r²SCAN+U run on Ni2Si(P2O7)2 (C2/c) finished: modulus of rigidity = 53.1 GPa, Young's modulus E = 130 GPa, lateral contraction ratio ν = 0.22, mass density = 3.32 g/cm3, hydrostatic bulk modulus = 75.9 GPa, elastic anisotropy index Aᵁ = 0.31
GGA-PBEsol run on intermetallic Pt2CuBe (Fm-3m, no. 225) finished: modulus of rigidity = 66.4 GPa, Young's modulus E = 182 GPa
r²SCAN run on Ga2MgGeO6 (R3, no. 146) finished: modulus of rigidity = 106 GPa, Young's modulus E = 274 GPa
r²SCAN run on GeIrO4 (Cmmm) finished: modulus of rigidity = 116 GPa, Young's modulus E = 303 GPa, lateral contraction ratio ν = 0.31, mass density = 9.02 g/cm3, hydrostatic bulk modulus = 264 GPa, elastic anisotropy index Aᵁ = 2.3
r²SCAN+rVV10 run on C14H14Cu2I2N4 (P-1) finished: modulus of rigidity = 7.4 GPa, Young's modulus E = 19.3 GPa, lateral contraction ratio ν = 0.30, mass density = 2.52 g/cm3, hydrostatic bulk modulus = 15.7 GPa, elastic anisotropy index Aᵁ = 2.4
r²SCAN run on bismuth iridium oxide Bi2Ir2O7 (Fd-3m, no. 227) finished: modulus of rigidity = 90 GPa, Young's modulus E = 235 GPa
r²SCAN run on β-WB (Cmcm) finished: modulus of rigidity = 209 GPa, Young's modulus E = 525 GPa, lateral contraction ratio ν = 0.26, mass density = 15.6 g/cm3, hydrostatic bulk modulus = 361 GPa, elastic anisotropy index Aᵁ = 0.19 [observed: Young's modulus = 608 GPa (β, orthorhombic Bf CrB-type), density = 16 g/cm³ (β); WB (I41/amd): bulk modulus = 381 GPa (powder, radial X-ray diffraction in a diamond anvil cell to 36 GPa)]
r²SCAN run on ruthenium aluminum silicide Ru3AlSi2 (P4/mmm, no. 123) finished: modulus of rigidity = 119 GPa, Young's modulus E = 310 GPa, lateral contraction ratio ν = 0.30, mass density = 8.49 g/cm3, hydrostatic bulk modulus = 259 GPa, elastic anisotropy index Aᵁ = 0.66
r²SCAN run on Yb4MgPd (F-43m) finished: modulus of rigidity = 16.2 GPa, Young's modulus E = 42.2 GPa, lateral contraction ratio ν = 0.30, mass density = 7.97 g/cm3, hydrostatic bulk modulus = 35.5 GPa, elastic anisotropy index Aᵁ = 0.15
r²SCAN run on rubidium thorium fluoride Rb2ThF6 (P-62m, no. 189) finished: modulus of rigidity = 20.4 GPa, Young's modulus E = 53.6 GPa, lateral contraction ratio ν = 0.31, mass density = 5.50 g/cm3, hydrostatic bulk modulus = 46.6 GPa, elastic anisotropy index Aᵁ = 0.88
r²SCAN run on intermetallic BaSr3Ag (Pm-3m, no. 221) finished: modulus of rigidity = 8.9 GPa, Young's modulus E = 22.5 GPa, lateral contraction ratio ν = 0.26, mass density = 3.29 g/cm3, hydrostatic bulk modulus = 15.8 GPa, elastic anisotropy index Aᵁ = 0.06
r²SCAN run on intermetallic Hf2Mn (Fd-3m, no. 227) finished: modulus of rigidity = 61 GPa, Young's modulus E = 152 GPa
r²SCAN run on IrPt5 (Cmmm) finished: modulus of rigidity = 79.2 GPa, Young's modulus E = 218 GPa, lateral contraction ratio ν = 0.37, mass density = 21.4 g/cm3, hydrostatic bulk modulus = 287 GPa, elastic anisotropy index Aᵁ = 0.15
r²SCAN run on Sr6CuZn5 (Cmmm) finished: modulus of rigidity = 17.7 GPa, Young's modulus E = 44.0 GPa, lateral contraction ratio ν = 0.25, mass density = 4.40 g/cm3, hydrostatic bulk modulus = 28.8 GPa, elastic anisotropy index Aᵁ = 0.07
r²SCAN+rVV10 run on Li4Zr3O8 (P2/c) finished: modulus of rigidity = 68 GPa, Young's modulus E = 172 GPa
r²SCAN run on intermetallic Mg2IrCu3 (R-3m, no. 166) finished: modulus of rigidity = 52 GPa, Young's modulus E = 139 GPa